DFT results

LaAu2Si2 (space group I4/mmm) | r²SCAN | maximum phonon frequency ω_max at the Gamma point (no NAC): 416 cm-1 | minimum optical vibrational frequency: 56 cm-1 | frequency ω for in-phase motion of lanthanum and its periodic copies: 101 cm-1
NaNO2 (space group Imm2), +0.5% biaxial strain in the (010) plane | GGA-PBEsol | electron effective mass m*: 2.80 m0
rock-salt strontium sulphide (space group Fm-3m), -0.5% uniaxial strain along [001] | HSE06@PBE | theoretical band gap: 3.5 eV; vs expt.: unstrained SrS (Fm-3m): band gap = 4.1 eV
Ti6Mn7H2 (space group C2/m) | GGA-PBEsol | formation energy: -0.3 eV/atom
rutile-type iron dioxide | r2SCAN+U | K_0: 148 GPa
ordered K0.75Li1.25S (space group P-43m) | GGA-PBEsol | average electronic part of the relative permittivity: 3.728 | long-wavelength index of refraction (isotropic average): 1.931 | n_e − n_o: 0.000
wurtzite aluminum nitride (space group P63mc), at 6 GPa | GW (G0W0 from PBE) | theoretical smallest direct gap: 5.926 eV; vs expt.: AlN (hexagonal, P63mc) at ambient pressure: band gap = 6.0 eV
RbInH2 (space group I41/amd) | r²SCAN | ρ: 3.62 g cm⁻³ | energy relative to competing phases: 26 meV atom⁻¹ | cohesive energy (E_coh): 2.17 eV/atom